First-principles data

At the DFT (PBEsol) level, Sr2HFCl2 in P-4m2, no. 115 shows an elastic constant C33 of 69.59 GPa, an elastic constant C44 of 27.90 GPa, a Poisson's ratio ν_H in the Hill approximation of 0.272, a longitudinal sound speed in the polycrystalline material of 4.665 km s⁻¹, a S-wave velocity of the polycrystalline material of 2.609 km s⁻¹ and a θ_D from elastic constants of 324.0 K.

At the revPBE level, Ni2SiO4 in Fd-3m shows an elastic constant C33 of 298 GPa, an elastic constant C44 of 82.7 GPa and an elastic constant C66 of 82.7 GPa. Experiment gives Ni2SiO4 (Fd-3m) a C44 of 106 GPa (spinel, single crystal, 298 K).

According to rVV10, rock salt HfC has an elastic constant C33 of 495 GPa, an elastic constant C44 of 166 GPa and an elastic constant C66 of 166 GPa. In the lab, HfC (Fm-3m) shows a C44 of 180 GPa (B1 NaCl, 298 K).

According to DFT (PBEsol), Ga2Pd2ScBa in P-3m1, no. 164 has an elastic constant C33 of 81.72 GPa, an elastic constant C44 of 8.43 GPa, an intraband plasma frequency ω_p (isotropic average) of 3.856 eV, a ħω_p,ab of 4.271 eV, an orientation-averaged ρλ product of 14.49 10⁻¹⁶ Ω m² and an ab-plane ρ × λ of 12.48 10⁻¹⁶ Ω m².

According to DFT (PBEsol), Tl2PBi in I-42d, no. 122 has an elastic constant C33 of 51.85 GPa, an elastic constant C44 of 18.56 GPa, a Poisson's ratio ν_H in the Hill approximation of 0.346, a longitudinal sound speed in the polycrystalline material of 2.686 km s⁻¹, a S-wave velocity of the polycrystalline material of 1.303 km s⁻¹ and a θ_D from elastic constants of 135.8 K.

At the DFT-LDA level, SrI2 in R-3m, no. 166 shows an elastic constant C33 of 23.09 GPa, an elastic constant C44 of 8.44 GPa and a Poisson's ratio ν_H in the Hill approximation of 0.316.

At the r2SCAN meta-GGA level, Al2O3 in P63/mmc, no. 194 shows an elastic constant C33 of 422.9 GPa, an elastic constant C44 of 154.4 GPa, a Poisson's ratio ν_H in the Hill approximation of 0.283, a longitudinal sound speed in the polycrystalline material of 10.31 km s⁻¹, a S-wave velocity of the polycrystalline material of 5.666 km s⁻¹ and a θ_D from elastic constants of 903.5 K. Measurements on Al2O3 (R-3c) find a Poisson's ratio of 0.23 (99% Al2O3 ceramic). Measurements on Al2O3 (phase not stated) find a transverse speed of sound of 6.24 km/s (ceramic, 99.5% alumina with aluminosilicate glass, density 3.89 g/cm3) and a Debye temperature of 1040 K (single crystal). Measurements on Al2O3 (sapphire, R-3c) find a longitudinal speed of sound of 11000 m/s (single crystal).

According to BLYP, corundum-type Cr2O3 has an elastic constant C33 of 310 GPa, an elastic constant C44 of 134 GPa and an elastic constant C66 of 93.7 GPa. Measurements on it find a C33 of 362 GPa (eskolaite, 298 K) and a C44 of 159 GPa (single crystal).